* tetragonal ordered Rb₀.₅K₀.₅MgP [No. 129]: r2SCAN+rVV10 ρ_calc 2.56 g/cc, energy above the convex hull of competing phases 0 meV per atom, cohesive energy 2.88 eV atom⁻¹
* tetragonal ZrNbSi [No. 139]: DFT-r2SCAN energy above the convex hull of competing phases 8 meV per atom, electronic DOS g(E_F) 0.45 per eV per atom
* tetragonal WTiC₂ [No. 115]: DFT-r2SCAN E_form -0.08 eV atom⁻¹
* trigonal InTiAlP₃ [No. 156]: PET-OMat-S (machine-learned potential) volume per atom 23.0 Å^3/atom
* orthorhombic Sb₂Te₃ (antimony telluride) [No. 71]: PET-MAD-S 1.6 (machine-learned potential) volume per atom 31.9 Å^3/atom [lab value: Sb2Te3 (R-3m): volume 31.97 Å³/atom (302 K, diffraction)]
* orthorhombic Zn₂H₃(BF₄) [No. 31]: HSE06+D3 volume per atom 12.3 Å^3/atom
* orthorhombic Sr₂Ir₅B₄ [No. 69]: DFT-r2SCAN ρ_calc 12.34 g/cc, energy above the convex hull of competing phases 12 meV per atom, cohesive energy 6.44 eV atom⁻¹, electronic DOS g(E_F) 0.38 per eV per atom
* monoclinic Cs₂TeSeS [No. 9]: r2SCAN+rVV10 volume per atom 37.0 Å^3/atom
* orthorhombic AgHgNO₃ [No. 44]: HSE06+D3 theoretical band-gap energy 2.36 eV
* tetragonal Ni₁₂P₅: DFT-r2SCAN theoretical band-gap energy 0.00 eV [lab value: band gap 0 eV (metallic, no gap)]
* H|Ge3|H at +2.8% strain with 16×10¹² holes per cm²: DFT-r2SCAN ΔE_g (Stark) -17 meV, applied gate voltage -1.48 V
* orthorhombic Cs₂KAuO [No. 63]: DFT-HSE06 theoretical minimum direct energy gap 2.31 eV
* double perovskite barium zinc tungstate: DFT-PBEsol average electronic part of the relative permittivity 4.989, mean long-wavelength refractive index 2.234, birefringence Δn (n_e − n_o) 0.000
* trigonal GeAsTe₂I [No. 156]: r2SCAN, of the electrons alone, at long wavelengths optical anisotropy Δn 2.115, refractive index 5.070
* orthorhombic YAlGe [No. 63]: DFT-r2SCAN volume per atom 20.3 Å^3/atom [lab value: volume 20.31 Å³/atom (diffraction)]
* tetragonal NaTlCdTe₂ [No. 119]: r2SCAN+rVV10 ρ_calc 6.20 g/cc, energy above the convex hull of competing phases 83 meV per atom, cohesive energy 2.52 eV atom⁻¹
* hexagonal NbReSi [No. 189]: DFT-r2SCAN volume per atom 14.8 Å^3/atom
* MnIrAl [P63/mmc]: DFT-r2SCAN volume per atom 14.2 Å^3/atom
* tetragonal Cs₂AgCl [No. 123]: DFT-r2SCAN E_form -1.06 eV atom⁻¹
* low cristobalite (silica): PET-OMAD-S (machine-learned potential) volume per atom 14.9 Å^3/atom [lab value: volume 14.27 Å³/atom (296 K, diffraction)]
* tolbachite (CuCl2) [C2/m], sheet, 2 layers: r2SCAN+D3(BJ) (remark: doubtful: the reference from which the result counts may be unsound) energy of cleavage -0.41 J/m2
* rhombohedral Zn(IO₃)Cl [No. 146], wavelength: 532: crystal optics for second-harmonic generation (r2SCAN+rVV10's bands, shifted to HSE06's gap) birefringence value (Δn) at λ = 532 nm 0.050, min. phase-matched λ_2ω 430 nm
* La2YCu3O8 [P4/mmm]: DFT-r2SCAN magnetization M 0.00 μB per atom
* Fr4MnO4F [P21/m]: r2SCAN+U theoretical band-gap energy 1.86 eV